Calculated properties

compound & symmetry & case & theory & remark & result & experimental value \\
\hline
LaAlSi$_{2}$ & P$\bar{3}$m1, trigonal & - & r2SCAN & - & single-axis rms displacement u$_{rms}$ (La, 0 K) 0.035 Å; single-axis rms displacement u$_{rms}$ (Al, 0 K) 0.054 Å; single-axis rms displacement u$_{rms}$ (Si, 0 K) 0.052 Å & - \\
C$_{8}$H$_{10}$CuN$_{6}$S$_{2}$ & P$\bar{1}$, triclinic & - & r2SCAN+rVV10 & - & hole mass m$_{h}$ at 24° off the b-axis 14 m_0; hole effective mass at 18° from [11$\bar{1}$] 36 m_0; hole effective mass at 28° from the a axis 42 m_0 & - \\
tetragonal Ba$_{2}$ZrO$_{4}$ (001) covered by tetragonal SnO$_{2}$ (110) & - & - & r2SCAN+rVV10 with HSE06 band edges & - & VBO (SnO$_{2}$ − Ba$_{2}$ZrO$_{4}$) -1.87 eV; CBO (SnO$_{2}$ − Ba$_{2}$ZrO$_{4}$) -3.62 eV & - \\
B2AsP & Cm & - & r2SCAN & - & D$_{calc}$ 4.189 g/cc; average distance from each atom to its closest neighbor 1.987 Å; cell length a 12.26 Å; b lattice parameter 3.277 Å; lattice constant c 5.678 Å; lattice angle β of the conventional cell 117.5 deg & - \\
C$_{15}$H$_{12}$MoN$_{2}$O$_{6}$ & P$\bar{1}$, triclinic & - & r2SCAN+rVV10 shifted to the HSE06 gap & - & calculated energy difference ΔE (absorption onset minus band gap) 0.05 eV; direct optical absorption onset E$_{onset}$ at 10 μm⁻¹ 2.04 eV; ideal solar cell efficiency for a 0.5 μm thick absorber with direct absorption only 23.6 % & - \\
RbMgTlF$_{4}$ & I4mm, tetragonal & - & PBEsol & - & cell volume per atom 16.2 Å3/atom & - \\
ordered BeMgSe$_{0.5}$Te$_{1.5}$ & P$\bar{4}$m2, tetragonal & - & HSE06 & - & lowest zone-center optical phonon frequency (negative if imaginary) 39.58 1/cm & - \\
chalcopyrite zinc tin diarsenide & - & - & Boltzmann equation in r2SCAN+rVV10 & - & fraction of the phonon thermal conductivity carried by interband tunneling at 300 K (r2SCAN BTE) 1.17 %; ratio of κ$_{L}$ in the most conductive direction to that in the least conductive at 300 K (Boltzmann transport, r²SCAN) 1.06; smallest eigenvalue of the κ$_{L}$ tensor at 300 K (r2SCAN-BTE) 17.69 W/m·K; average phonon broadening relative to mode frequency at 300 K from the BTE with the r2SCAN functional 1.13 %; orientation-averaged phonon thermal conductivity at 300 K from r²SCAN Boltzmann transport calculations 18.02 W/m·K & thermal conductivity 15 W/(m K) (chalcopyrite, 300 K) \\
Zn$_{3}$STe$_{2}$ & Cc, monoclinic & - & PBEsol & - & formation energy from the elements -0.51 eV atom⁻¹ & - \\
ZrCuAs$_{2}$ & P4/nmm, tetragonal & - & r2SCAN & - & C11 195 GPa; C12 93.1 GPa; C13 86.1 GPa; C33 172 GPa; C44 48.0 GPa; C66 67.0 GPa & - \\
K$_{3}$AuSn$_{4}$ & Pmmn, orthorhombic & (100) surface plane, outermost layer Sn, subsurface K$_{3}$AuSn$_{2}$, from the bulk band edges & HSE06 & - & surface ionization energy 3.87 eV & - \\
InSb2Te & P4/mmm & - & r2SCAN+rVV10 & metallic, and in good metals electrons carry most of the heat & bulk-to-shear modulus ratio 2.24; v$_{l}$ 3.63 km s⁻¹; shear wave velocity 1.92 km s⁻¹; average sound velocity 2.14 km s⁻¹; θ$_{D}$ 207 K; lower limit of lattice thermal conductivity 0.44 W/m·K & - \\
Eu$_{2}$Ir$_{2}$GeC & Immm, orthorhombic & - & r2SCAN & - & mean Bader charge on europium atoms 1.42 e; mean Bader charge on iridium atoms -0.89 e; mean Bader charge on germanium atoms -0.02 e; mean Bader charge on carbon atoms -1.02 e & - \\
Dy$_{2}$O$_{3}$ (dysprosium sesquioxide) & R$\bar{3}$m, rhombohedral & spin-restricted & r2SCAN & - & shear modulus 33.3 GPa; modulus of elasticity in tension 92.8 GPa & Dy2O3 (Ia-3): shear modulus 65 GPa (ceramic, 298 K, extrapolated to zero porosity), Young's modulus 170.5 GPa (ceramic, pore-free) \\
BaNdAlO$_{4}$ & I4mm, tetragonal & (001) surface plane & r2SCAN & may be polar & surface energy 1.40 J m-2 & - \\
In3SiCP2N & Pm & - & HSE06 & - & calculated E$_{g}$^dir 0.645 eV & - \\
Sr$_{2}$Ni$_{3}$CuSi$_{2}$ & P3m1, trigonal & - & r2SCAN & - & resistivity–mean free path product along the worst axis 366 ×10⁻¹⁶ Ω m² & - \\
ordered Cs$_{0.5}$Rb$_{0.5}$Po$_{2}$ & P4/mmm, tetragonal & - & r2SCAN+rVV10 & - & Im ε$_{inter}$ at ħω = 0.5 eV 1.8; Im ε$_{inter}$ at ħω = 0.75 eV 0.49; Im ε$_{inter}$ at ħω = 1 eV 0.23; Im ε$_{inter}$ at ħω = 1.25 eV 0.16; Im ε$_{inter}$ at ħω = 1.5 eV 0.12; Im ε$_{inter}$ at ħω = 2 eV 0.09 & - \\
K$_{2}$BaBr$_{6}$ & P$\bar{1}$, triclinic & - & r2SCAN+rVV10 & - & magnitude of e²qQ/h at the Ba site 50.2 MHz; frequency of the uppermost Ba NQR line 26.5 MHz & - \\
hexagonal diamond Sn & P63/mmc & - & vdW-DF2 & - & density of states within about 0.2 eV of the Fermi energy 0.115 states/eV per atom & - \\
Mn2CoGe & F-43m & -3% biaxial strain in the (001) plane, other dimensions held & r2SCAN & doubtful: the run may have ended in a false, metastable or unconverged electronic or spin state & density of states within about 0.2 eV of the Fermi energy 0.756 states/eV per atom; average v$_{F}$ 3.214 10⁵ m/s; degree of spin polarisation around E$_{F}$ -48.98 %; largest single-site spin moment (m$_{max}$) 3.620 Bohr magnetons; elastic strain energy 18.17 meV atom⁻¹; half-trace of the in-plane stress tensor (compression negative) -7.486 GPa & - \\
TlSbF$_{4}$ & C2, monoclinic & - & r2SCAN & - & cell volume per atom 19.5 Å3/atom & TlSbF4 (P21/c): volume 18.04 Å³/atom (diffraction) \\
FeNiRh$_{4}$ & Pmmm, orthorhombic & - & r2SCAN & - & electronic DOS at the Fermi energy 1.18 per eV per atom & - \\
Zr3FeB7 & Cmcm & - & r2SCAN & - & Zr 4d PDOS at E$_{F}$ (states/eV/Zr atom) 0.43; Fe 3d PDOS at E$_{F}$ (states/eV/Fe atom) 1.00; B 2p PDOS at E$_{F}$ (states/eV/B atom) 0.089 & - \\